DFT results

Within r2SCAN with HSE06 band edges, H(i) in silver(III) oxide (Ag2O3) [Fdd2] (in equilibrium with the competing phases the host would decompose into) is found to have a formation energy with Fermi level at valence band top (charge +1) of -1.21 eV and a formation energy with Fermi level at valence band top (charge 0) of 0.47 eV.
Within r2SCAN+rVV10, Sn3PSe2 [I4/mmm] is found to have a volume of 25 Å³/atom.
Within r2SCAN+D4, yttrium aluminum garnet (YAG) is found to have a bulk modulus of 190 GPa. When it is measured, the bulk modulus is 185 GPa (single crystal, 295 K, from measured single-crystal elastic constants).
Electrons in the conduction band of rubidium tetrafluoroaluminate (RbAlF4) [P4/mmm] was studied in r2SCAN+SOC, where its Seebeck coefficient at 600 K (doping 1e+18 per cm³) equals -496 μV/K, its Seebeck coefficient at 600 K (doping 1e+19 per cm³) equals -300 μV/K and its Seebeck coefficient at 600 K (doping 1e+20 per cm³) equals -126 μV/K.
A (100)-oriented film of Zn6Ir3Mg2 (thickness ≈ 9 Å, indices referred to the ordered cell, Ca substituted for the outermost Mg) was studied in GGA-PBEsol, where its mean distance to the nearest neighbour equals 2.568 Å, its height between the outermost atoms equals 8.560 Å and its distance from a replaced site to the nearest atom of the rest of the film equals 2.946 Å.
Neutral V(N) (site 2 of 3) in Ga6N3P2As [Pm] (relative to the pure elements, supercell of 24 atoms) was studied in DFT-LDA (remark: doubtful: it includes the strain energy of another functional's geometry), where its formation energy equals 2.7 eV.
hydrochlorothiazide form I (C7H8ClN3O4S2) was studied in r2SCAN+rVV10, where its nearest neighbours (H–N) equals 1.01 Å, its nearest neighbours (C–H) equals 1.08 Å, its nearest neighbours (C–N) equals 1.34 Å, its nearest neighbours (C–C) equals 1.37 Å, its nearest neighbours (O–S) equals 1.43 Å and its nearest neighbours (C–Cl) equals 1.73 Å.
Zn6PtPd5 [Immm] was studied in r²SCAN, where its volume equals 14 Å³/atom.